AgCuPdF₆ (space group P4₂nm)
functional: r2SCAN
√⟨u_c²⟩ of F at 298 K: 0.125 Å
298 K rms displacement ⟨u_⊥c²⟩^(1/2) of fluorine atoms: 0.139 Å

Ti₃Ni₂Au₃ (space group P6̄2m)
functional: r2SCAN
ħω_p: 2.99 eV
root-mean-square Fermi velocity: 2.78 ×10⁵ m/s
resistivity–mean free path product (ρλ): 17.2 ×10⁻¹⁶ Ω m²
lowest Drude plasma frequency: 1.89 eV
maximum plasma frequency: 4.44 eV
ρλ along the most favorable axis: 8.77 ×10⁻¹⁶ Ω m²

Ba₃Y₄O₉ (space group R3)
functional: HSE06
calculated Eg (direct): 5.18 eV
theoretical density: 5.59 g/cm3
decomposition energy ΔEd (compound minus competing phases): 7 meV per atom
experimental value: band gap = 5.59 eV (powder, diffuse reflectance)

HfO₂ (space group Pca2₁), tantalum substituting for hafnium neighboring scandium substituting for hafnium
functional: PBE0
ε(+/0) − Ev: 0.95 eV
ε(0/−) − Ev: 5.22 eV
ε(−/2−) − Ev: 5.78 eV

monoclinic ZrO₂, scandium substituting for zirconium neighboring lanthanum substituting for zirconium
functional: PBE0
remark: the host may rearrange around La_Zr–Sc_Zr(0)
complex binding energy (positive = bound) for La_Zr⁰ + Sc_Zr⁰ -> (La_Zr-Sc_Zr)⁰: 1.40 eV

SrPtGa₄ (space group Cmcm)
functional: r2SCAN
g(EF): 0.28 per eV per atom

K2TaF6 (space group P42/mnm)
functional: r2SCAN
average volume per atom: 19.2 Å³/atom

Ti2PdCu2 (space group P4/nmm)
functional: r2SCAN
average volume per atom: 14.2 Å³/atom

Co₃Pd(100) slab (space group I4/mmm), 3.6 Å thick film
functional: r2SCAN
magnetic moment per atom: 1.59 Bohr magnetons per atom

SrCu₂SiS₄ (space group I4̄2m), germanium substituting for silicon, 1 out of 4
functional: HSE06
calculated widest gap in the density of states around EF: 2.353 eV
calculated energy separation between the highest filled and lowest empty states: 2.353 eV
experimental value: undoped SrCu2SiS4 (P3121): band gap = 3.04 eV (powder, 295 K, diffuse reflectance)

WMnCo (space group Imma)
functional: r2SCAN
shear modulus G: 167 GPa
Young's modulus of elasticity: 408 GPa
Poisson coefficient: 0.22
theoretical density: 13.2 g/cm3
bulk modulus under hydrostatic loading: 244 GPa
universal elastic anisotropy (AU): 0.08

K₂MgUS₄ (space group P2/m)
functional: HSE06
calculated Eg: 2.38 eV